DFT-PBEsol predicts that Li2AgPb (space group F-43m) has a volume per atom of 18.1 Å3/atom. When it is measured, the volume is 18.61 Å³/atom (diffraction).
r2SCAN+rVV10 predicts that Ca2AgO3 (space group Immm) has a density of 4.84 g/cm^3, an E_hull (compound itself excluded from the hull) of 97 meV atom⁻¹, a cohesive energy Ec of 4.88 eV/atom and a total density of states (TDOS) at EF of 0.10 per eV per atom.
r2SCAN+rVV10 predicts that InAlSe2 (space group R3m) has a ΔEf of -0.72 eV/atom.
r2SCAN+rVV10 predicts that Li2MgCl4 (space group Imma) has a density of 2.16 g/cm^3, an E_hull (compound itself excluded from the hull) of -1 meV atom⁻¹ and a cohesive energy Ec of 3.64 eV/atom.
r2SCAN+rVV10 predicts that a free-standing 2D crystal of 3R-tungsten(IV) sulfide (space group R3m) (1 layer thick) has an energy of cleavage of 0.35 J m-2.
DFT (r2SCAN) gives CdIn2SiP4 (space group I-42m) a theoretical bandgap of 1.70 eV.
DFT (r2SCAN) gives Ti2TcAu (space group Fm-3m) a density of 10.30 g/cm^3, an E_hull (compound itself excluded from the hull) of 78 meV atom⁻¹, a cohesive energy Ec of 5.19 eV/atom and a total density of states (TDOS) at EF of 0.98 per eV per atom.
r2SCAN+rVV10, from the Fermi surface gives Na4AgPbBi2 (space group Pm) a ⟨ωp⟩ of 2.06 eV.
DFT-PBE predicts that palladium (Pd) (space group Fm-3m) (-3% (001) biaxial strain) has a volume per atom of 15.1 Å3/atom. When unstrained Pd (Fm-3m) is measured, the volume is 14.75 Å³/atom (diffraction).
r2SCAN+rVV10 predicts that KNi4Se4 (space group Cmmm) has a volume per atom of 21.5 Å3/atom.
DFT-PBE predicts that TiNbSi (space group P-62m) has a density of 5.71 g/cm^3, a cohesive energy Ec of 6.16 eV/atom and a total density of states (TDOS) at EF of 0.94 per eV per atom.
DFT (r2SCAN) predicts that Cs2FCl (space group R-3m) (+1.2% (0001) biaxial strain) has a theoretical minimum direct band gap of 5.648 eV.